First-principles data

According to DFT (r2SCAN), C14 Laves phase YRe₂ has a modulus of rigidity of 54.7 GPa, a Young's modulus of 151 GPa, a Poisson's ratio ν of 0.38, a crystallographic density Dx of 13.8 g/cm^3, a bulk modulus of elasticity of 214 GPa and an A^U of 0.52. At the r²SCAN+rVV10 level, TlS (R3̄m, #166) shows a modulus of rigidity of 13.9 GPa, a Young's modulus of 38.3 GPa, a Poisson's ratio ν of 0.37, a crystallographic density Dx of 7.94 g/cm^3, a bulk modulus of elasticity of 49.0 GPa and an A^U of 0.14. In experiments on it, the bulk modulus is 47.5 GPa (α-NaFeO2 type (TlS II), polycrystal, 298 K, high-pressure X-ray diffraction). In experiments on TlS (tetragonal, I4/mcm), the density is 7.62 g/cm³. At the DFT (r2SCAN) level, R-Nb2O5 (C2/m) shows a modulus of rigidity of 55.3 GPa, a Young's modulus of 149 GPa, a Poisson's ratio ν of 0.34, a crystallographic density Dx of 4.50 g/cm^3, a bulk modulus of elasticity of 155 GPa and an A^U of 1.3. Experimentally, Nb2O5 (P2/m) has a shear modulus of 58.5 GPa (polycrystal, 295 K, sonic resonance) and a Poisson's ratio of 0.32 (polycrystal, 295 K, sonic resonance). Experimentally, Nb2O5 (phase not stated) has a Young's modulus of 150 GPa (ceramic, 293 K, hot pressed, approximate) and a density of 4.47 g/cm³ (given as specific gravity). According to DFT (r2SCAN), GdNi₂Ga (Pnma, #62) has a modulus of rigidity of 36 GPa and a Young's modulus of 97 GPa. According to DFT (r2SCAN), Pb₂(CO₃)Br₂ (P4/mbm, #127) has a modulus of rigidity of 14.2 GPa, a Young's modulus of 38.3 GPa, a Poisson's ratio ν of 0.35, a crystallographic density Dx of 6.57 g/cm^3, a bulk modulus of elasticity of 41.5 GPa and an A^U of 2.5. In the lab, Pb2(CO3)Br2 (phase not stated) shows a density of 6.55 g/cm³ (single crystal, 288 K, synthetic tetragonal crystals, specific gravity). According to DFT (r2SCAN), DyNi₄Si (Cmmm, #65) has a modulus of rigidity of 79.2 GPa, a Young's modulus of 206 GPa, a Poisson's ratio ν of 0.30, a crystallographic density Dx of 8.91 g/cm^3, a bulk modulus of elasticity of 171 GPa and an A^U of 0.16. At the DFT (r2SCAN) level, Hf2ZnSb3 (P-4m2) shows a modulus of rigidity of 55.0 GPa, a Young's modulus of 139 GPa, a Poisson's ratio ν of 0.26, a crystallographic density Dx of 9.86 g/cm^3, a bulk modulus of elasticity of 97.4 GPa and an A^U of 0.37. At the DFT (r2SCAN) level, Ti₃CN (P3₁12, #151) shows a modulus of rigidity of 127 GPa and a Young's modulus of 314 GPa. At the DFT (r2SCAN) level, VWP₄ (Cm, #8) shows a modulus of rigidity of 126 GPa, a Young's modulus of 304 GPa, a Poisson's ratio ν of 0.20, a crystallographic density Dx of 6.97 g/cm^3, a bulk modulus of elasticity of 169 GPa and an A^U of 0.21. At the DFT (r2SCAN) level, Na4WO5 (P-1) shows a modulus of rigidity of 39 GPa and a Young's modulus of 95 GPa. According to r²SCAN+rVV10, K₃AlSe₃ (P2₁/c, #14) has a modulus of rigidity of 8.6 GPa, a Young's modulus of 22.7 GPa, a Poisson's ratio ν of 0.32, a crystallographic density Dx of 2.99 g/cm^3, a bulk modulus of elasticity of 20.4 GPa and an A^U of 0.93. According to r²SCAN+U, MnIn₂F₆ (P1̄, #2) has a modulus of rigidity of 27.1 GPa, a Young's modulus of 70.7 GPa, a Poisson's ratio ν of 0.30, a crystallographic density Dx of 5.31 g/cm^3, a bulk modulus of elasticity of 54.3 GPa and an A^U of 1.3.